- W2C (ε-Fe2N type, P-31m, 9 atoms per cell, powder, quenched from 2370-2670 K, neutron diffraction): unit cell volume (lab-measured) 110 Å³
- BaSb2 (P21/m, Z = 6, 293 K, diffraction): unit cell volume (lab-measured) 625 Å³